AlCa₃P₃ (space group P2₁/c) by r²SCAN → computed smallest direct band-gap energy Eg,dir 1.82 eV
PrRbTe₄ (space group P4/nbm) by HSE (remark: 4f levels left out) → computed smallest direct band-gap energy Eg,dir 1.61 eV, computed Eg^SOC 0.78 eV
α-phosphorus sesquisulfide (space group Pnma) by LAK → computed smallest direct band-gap energy Eg,dir 3.06 eV
Tl2H2S (space group C2/m) by HSE → computed smallest direct band-gap energy Eg,dir 1.95 eV, computed Eg^SOC 1.48 eV, computed minimum direct band gap with spin-orbit coupling 1.81 eV
HgAg₂GeSe₄ (space group I-4) by HSE → computed smallest direct band-gap energy Eg,dir 0.81 eV
AlCdGd₃S₇ (space group P6₃) by HSE → computed smallest direct band-gap energy Eg,dir 3.31 eV
K2PmErTe4 (space group P2/m) by HSE (remark: 4f levels left out) → computed smallest direct band-gap energy Eg,dir 1.86 eV, computed Eg^SOC 1.56 eV, computed minimum direct band gap with spin-orbit coupling 1.56 eV
GaLiRb₂Cl₆ (space group P-3m1) by HSE → computed smallest direct band-gap energy Eg,dir 4.74 eV, computed Eg^SOC 4.74 eV
SnGa₂MgN₄ (space group Pmn2₁) by HSE → computed smallest direct band-gap energy Eg,dir 2.61 eV
chalcopyrite lithium gallium telluride (space group I-42d) by HSE → computed smallest direct band-gap energy Eg,dir 2.57 eV [measured: band gap 2.41 eV]
TlC₃H₂Se (space group P-1) by HSE → computed smallest direct band-gap energy Eg,dir 2.14 eV, computed Eg^SOC 1.82 eV, computed minimum direct band gap with spin-orbit coupling 1.82 eV
CdGeAsP (space group I212121) by HSE → computed smallest direct band-gap energy Eg,dir 1.05 eV, calculated density 5.07 g/cm^3, energy above the lowest-energy combination of other phases 7 meV atom⁻¹
B2F4 (space group P21/c) by HSE → computed smallest direct band-gap energy Eg,dir 6.79 eV
ZrCe₂Rb₃S₆ (space group C2/m) by HSE → computed smallest direct band-gap energy Eg,dir 0.70 eV
Ti₄Hg₃SrO₁₂ (space group Im-3) by HSE → computed smallest direct band-gap energy Eg,dir 3.06 eV
Pb₂O₃ (lead sesquioxide) (space group Pmn2₁) by HSE → computed smallest direct band-gap energy Eg,dir 1.25 eV, computed Eg^SOC 0.88 eV, computed minimum direct band gap with spin-orbit coupling 1.24 eV
Tl2HgSiS4 (space group I-42m) by HSE → computed smallest direct band-gap energy Eg,dir 1.72 eV, computed Eg^SOC 1.48 eV, computed minimum direct band gap with spin-orbit coupling 1.49 eV
TiCs₂Te₂S (space group C2/m) by r²SCAN+rVV10 → computed smallest direct band-gap energy Eg,dir 1.06 eV, computed Eg^SOC 0.94 eV
Be₃ZnTe₄ (space group I-42m) by HSE → computed smallest direct band-gap energy Eg,dir 2.75 eV, computed Eg^SOC 2.44 eV
Rb₂CN₂ (rubidium carbodiimide) (space group C2/m) by HSE → computed smallest direct band-gap energy Eg,dir 4.17 eV, computed Eg^SOC 4.17 eV
WOsCsO₆ (space group Imma) by HSE → computed smallest direct band-gap energy Eg,dir 1.98 eV
Cu₂KAsS₃ (space group P-1) by HSE → computed smallest direct band-gap energy Eg,dir 2.40 eV, calculated density 3.79 g/cm^3, energy above the lowest-energy combination of other phases -3 meV atom⁻¹
C₂₄H₂₂CuN₄O₁₀S₂ (space group P-1) by HSE → computed smallest direct band-gap energy Eg,dir 3.35 eV
SiO₂ (silica) (space group P2₁/c) by HSE → computed smallest direct band-gap energy Eg,dir 7.57 eV, computed Eg^SOC 7.56 eV [measured: SiO2 (P42/mnm): optical gap 8.75 eV (single crystal, 290 K, optical absorption threshold); SiO2 (phase not stated): band gap 9.0 eV (indirect)]
IrRb₃Cs₂O₆ (space group C2/m) by HSE → computed smallest direct band-gap energy Eg,dir 1.03 eV
Li₂Cs₃I₅ (space group Imm2) by HSE → computed smallest direct band-gap energy Eg,dir 4.78 eV, computed Eg^SOC 4.55 eV, computed minimum direct band gap with spin-orbit coupling 4.55 eV
Y2NiPdO6 (space group C2/m) by HSE → computed smallest direct band-gap energy Eg,dir 2.93 eV
OsNaRbCl₆ (space group C2) by r²SCAN+rVV10 → computed smallest direct band-gap energy Eg,dir 0.49 eV, computed Eg^SOC 0.50 eV
Tl₃Na₂KCl₆ (space group C2/m) by HSE → computed smallest direct band-gap energy Eg,dir 4.42 eV, computed Eg^SOC 3.96 eV, computed minimum direct band gap with spin-orbit coupling 4.24 eV
PaSrRb₂Te₄ (space group P2/m) by r²SCAN+rVV10 → computed smallest direct band-gap energy Eg,dir 0.83 eV, computed Eg^SOC 0.62 eV
FeLi₂F₅ (space group Cmcm) by r²SCAN+U → computed smallest direct band-gap energy Eg,dir 3.73 eV
C₁₃H₁₆N₂O₃Pd (space group P-1) by HSE → computed smallest direct band-gap energy Eg,dir 4.17 eV, computed Eg^SOC 4.12 eV